Measured properties

Researchers measured RbIO4 (tetragonal H0_4, I41/a, 24 atoms per cell) and found that its unit cell volume is 458 Å³.
Researchers measured Ta7Fe3B8 (hexagonal Nb7Fe3B8 type, P6/mmm, Z = 1, powder X-ray diffraction) and found that its unit cell volume is 196 Å³.